Calculated properties

When the strontium silver gallium iodide Sr2AgGaI (space group R3m, #160) is calculated with DFT-PBEsol, the volume is 30.9 Å³/atom.
We ran hybrid DFT (HSE06) on Ac2ZnZrO6 (space group R-3) and found that its volume is 13.8 Å³/atom.
When NaLiAuBi intermetallic (space group Pmmn, #59) is calculated with r2SCAN+rVV10, the net magnetic moment is 0.00 μB/atom.
When lithium metavanadate (space group R3c, #161) is calculated with HSE06, on the structure from r2SCAN, the electronic permittivity in HSE06 is 5.00.
Experiment gives PtS (P42/mmc) at ambient pressure a volume of 18.36 Å³/atom (diffraction). We ran PW91 on platinum monosulfide (space group P4_2/mmc, #131) (under 8 GPa) and found that its volume is 18.1 Å³/atom.
When Ba6NiCd2 intermetallic (space group I4/m, #87) is calculated with DFT (r2SCAN), the net magnetic moment is 0.09 μB/atom.
We ran DFT (r2SCAN) on Mo2BP (space group P6_3/mmc, #194) and found that its bulk modulus is 242 GPa.
We ran DD-RSH-CAM with spin-orbit coupling on cubic potassium cesium antimonide and found that its theoretical excess of the least direct gap over the band gap by DD-RSH-CAM is 0.00 eV.
We ran PET-MAD, harmonic, on a structure that the potential relaxed and DFT didn't on the potassium sodium platinum arsenide KNaPtAs2 (space group P2_1/c, #14) and found that its lowest optical phonon at Γ (negative if imaginary) by a learned potential is 32 cm⁻¹, its highest phonon at Γ without the LO shift by a learned potential is 241 cm⁻¹, its lowest phonon among the waves that double the cell (negative if imaginary) by a learned potential is 20 cm⁻¹, its most imaginary phonon (negative, or 0 if there is none) by a learned potential is 0 cm⁻¹, its top of the phonon spectrum by a learned potential is 241 cm⁻¹ and its mean phonon frequency by a learned potential is 142 cm⁻¹.
In experiments on MoTe2 (P63/mmc), the surface ionisation energy is 4.9 eV ((0001) face, photoemission). We ran rev-vdW-DF2 on a sheet of 2H-MoTe2 (space group P63/mmc) (1 layer) and found that its surface ionization energy is 5.09 eV.
When the sodium beryllium arsenide NaBeAs (space group P-6m2, #187) is calculated with r2SCAN+rVV10, the theoretical least direct gap is 1.78 eV.
When Th3Ni2PdIn3 intermetallic (space group P-62m, #189) (NM calculation) is calculated with DFT (r2SCAN), the density is 10.57 g/cm³, the cohesive energy is 4.88 eV/atom and the states at Fermi level is 0.53 per eV per atom.
When RaBaPo2 (space group Amm2) is calculated with hybrid DFT (HSE06), the theoretical least direct gap is 1.92 eV.
In experiments on LaScO3 (Pnma) at ambient pressure, the volume is 13.31 Å³/atom (diffraction). We ran DFT-PBEsol on lanthanum scandate (space group P-6m2, #187) (under 3 GPa) and found that its volume is 17.8 Å³/atom.
When osmium monoboride (space group I4/mmm, #139) is calculated with DFT (r2SCAN), the net magnetic moment is 0.00 μB/atom.
We ran DFT (r2SCAN) on the platinum silver phosphide Pt5AgP (space group P4/mmm, #123) and found that its density is 17.04 g/cm³, its energy above competing phases is 22 meV/atom, its cohesive energy is 5.17 eV/atom and its states at Fermi level is 0.72 per eV per atom.
We ran r2SCAN, from the elastic constants on the cesium rhodium zinc phosphide CsRh4Zn2P2 (space group P4/mmm, #123) and found that its longitudinal sound speed of a polycrystal is 4.24 km/s, its shear sound speed of a polycrystal is 2.47 km/s and its Debye temperature from the elastic constants is 298 K.
When ThSe (space group Pm-3m) is calculated with phonons alone in r2SCAN, at 300 K, the mean free path of electrons at 300 K in r2SCAN is 30.7 nm.
Experimentally, La3Al (hexagonal, P63/mmc) has a density of 5.971 g/cm³ (X-ray density). When La3Al (space group I4/mmm) is calculated with DFT-PBE, the density is 6.02 g/cm³, the energy above competing phases is 37 meV/atom, the cohesive energy is 4.20 eV/atom and the states at Fermi level is 1.47 per eV per atom.
We ran r2SCAN+D4 on tantalum oxynitride (space group R-3m, #166) and found that its net magnetic moment is 0.00 μB/atom.
When SrCaH2Br2 (space group P4mm, #99) is calculated with DFT (r2SCAN), the net magnetic moment is 0.00 μB/atom.
We ran r2SCAN+U on Sr2CrNpO6 (space group I4/m) and found that its density is 6.94 g/cm³.
When the calcium tungsten hydride Ca2WH7 (space group Fmm2, #42) is calculated with the learned potential PET-MAD, at its own relaxed structure and not DFT's, the volume in a learned potential, at its own relaxed structure is 11.04 Å³ per atom, the formation energy in a learned potential, at its own relaxed structures is -0.375 eV per atom and the energy above rivals in a learned potential, at its own relaxed structures is 31 meV per atom.
When HfOTe (space group P4/nmm, #129) is calculated with DFT-PBE, the volume is 21.6 Å³/atom.